[r2SCAN+rVV10] Cu2Cs2Te7Se (P2_1): magnetic moment per atom = 0.00 μ_B/atom
[r2SCAN+U] MnSrF6 (R-3m), (10-10) face, top layer F, then 2 F and SrMn: F surface-atom displacement along the outward normal, referenced to the slab center = -0.04 Å
[r2SCAN meta-GGA] Be6BN4 (P3m1): mass density = 2.68 g/cm^3, formation energy with respect to competing phases = 156 meV per atom, E_coh = 5.32 eV atom⁻¹, total density of states (TDOS) at E_F = 0.03 per eV per atom
[r2SCAN meta-GGA] Zn2AsO5H (P-1), at 300 K: lattice thermal conductivity κ_L = 3.0 W/m·K, monoisotopic lattice thermal conductivity = 3.1 W/m·K, lattice contribution to the thermal conductivity with 100 nm grains = 2.2 W/m·K, lattice thermal diffusivity = 1.2 mm²/s, volumetric heat capacity at constant volume = 2.50 MJ/(m³ K), heat-capacity-weighted anharmonic linewidth-to-frequency ratio in percent = 3.5
[r2SCAN meta-GGA] HgCdSTe (P3m1), +0.5% biaxial strain in the (11-20) plane: a-axis length = 4.414 Å, unit-cell parameter c = 7.271 Å, mass density = 6.431 g/cm^3, mean distance to the closest neighbouring atom = 2.642 Å, shortest Hg nearest-neighbour distance = 2.575 Å, longest Hg–neighbour distance in the first coordination sphere = 2.793 Å
[r2SCAN meta-GGA] Hf3TaNi2 (Fmm2): magnitude of C_Q(Ni) = 8.89 MHz, highest ν_NQR(Ni) = 4.51 MHz
[r2SCAN+rVV10] Ir2ZnTe4 (Fd-3m): B/G = 2.16, speed of longitudinal sound waves = 3.91 km/s, transverse sound velocity = 2.09 km/s, average acoustic velocity = 2.34 km/s, Debye temperature = 238 K, κ_min = 0.53 W/m·K
[r2SCAN meta-GGA] Sn2GaPd4 (P1): Pd–Ga nearest-neighbor distance = 2.46 Å, Pd–Sn nearest-neighbor distance = 2.65 Å
[r2SCAN meta-GGA] PtCa2O4 (Imma): hole mass along the b-axis = 1.4 m0, effective mass of holes in the c direction = 1.9 m0, a-axis hole effective mass = 2.4 m0
[r2SCAN + spin-orbit coupling] ZnNdPO (R-3m), p-type transport: 300 K Seebeck coefficient when doped to 1e+18 carriers per cubic centimeter = 505 μV/K, 300 K Seebeck coefficient when doped to 1e+19 carriers per cubic centimeter = 313 μV/K, 300 K Seebeck coefficient when doped to 1e+20 carriers per cubic centimeter = 144 μV/K, 300 K Seebeck coefficient when doped to 1e+21 carriers per cubic centimeter = 23 μV/K
[r2SCAN meta-GGA] InAgS2 (Pna2_1): avg. Bader vol. (Ag) = 22.8 Å^3, avg. Bader vol. (In) = 19.0 Å^3, avg. Bader vol. (S) = 28.4 Å^3
[HSE06 hybrid DFT] non-crystalline Al25Hf12.5O62.5, Li(i), mean over sites (remark: this method failed its lab check; a learned potential made the glass; the carrier often lies away from the defect): (+/0) defect level above the top of the valence band = 4.98 eV, (+/0) defect level below the bottom of the conduction band = 0.75 eV
[r2SCAN meta-GGA] amorphous Mn60B31P9 (remark: a learned potential made the glass): vibrational specific heat (harmonic, T = 500 K) = 0.587 J/(g K), vibrational specific heat (harmonic, T = 600 K) = 0.601 J/(g K)
[r2SCAN+rVV10] CsDyGeI6 (P312): Cs 5p electron count per atom (filled states) = 6.0, band center ε_5p − E_VBM of occupied Cs states = -7.61 eV, Dy 5d electron count per atom (filled states) = 1.8, Ge 4s electron count per atom (filled states) = 2.0, band center ε_4s − E_VBM of occupied Ge states = -6.05 eV, Ge 4p electron count per atom (filled states) = 1.8
[HSE06 hybrid DFT] Au2K2P2Se6 (C2/m): theoretical energy band gap = 1.77 eV [experimental value: band gap = 1.93 eV (powder, 295 K, diffuse reflectance absorption edge)]
[r2SCAN meta-GGA] Zn3(BO3)(PO4) (Cm) (remark: signs depend on the cell's orientation): piezoelectric stress coefficient e11 = 0.25 C/m2, piezoelectric stress coefficient e12 = 0.15 C/m2, piezoelectric stress coefficient e13 = 0.03 C/m2, piezoelectric stress coefficient e15 = -0.78 C/m2, piezoelectric stress coefficient e24 = 0.31 C/m2, piezoelectric stress coefficient e26 = 0.09 C/m2
[r2SCAN meta-GGA] In5IrPr (P4/mmm): total DOS at the Fermi energy calculated with SOC = 0.27 per eV per atom
[r2SCAN meta-GGA] CdGa4Sb4Se (R3m): frequency of the lowest Γ-point optical mode (negative values denote imaginary frequencies) = 30.43 1/cm
[HSE06 hybrid DFT] MoMnTa8 (P-1), at 5 GPa: theoretical energy band gap = 0.00 eV
[r2SCAN meta-GGA] GaCdCaSr (F-43m): electron-phonon resistivity at 300 K = 34.2 uOhm cm
[r2SCAN+SOC] RuV3 (Immm): density of states N(E) averaged over approximately E_F ± 0.2 eV = 0.614 states/eV per atom, Fermi-surface average of v_F = 4.406 10⁵ m/s
[r2SCAN+rVV10] C12H10MnN4O10 (C2/c): Mn phonon band center = 186 1/cm, C phonon band center = 918 1/cm, O phonon band center = 487 1/cm, N phonon band center = 726 1/cm, H phonon band center = 1596 1/cm
[r2SCAN meta-GGA] CuCoTi2 (P4/mmm): unscreened intraband plasma energy = 4.07 eV, smallest principal value of unscreened ħω_p = 3.90 eV, first (lowest) plasmon energy = 7.67 eV, solar absorptance of an opaque sample = 46 %, VLT (10 nm film) = 26 %, hyperbolic spectral bandwidth Δ(ħω) = 0.00 eV
[r2SCAN with HSE06 band edges] K2HfH6 (P-62m), H vacancy, site 3g at 0.69 0 0.5, in equilibrium with the phases into which the crystal would decompose: defect formation energy of the +1 charge state for E_F at the valence band edge = -2.09 eV, defect formation energy of the 0 charge state for E_F at the valence band edge = 0.72 eV, defect formation energy of the -1 charge state for E_F at the valence band edge = 5.31 eV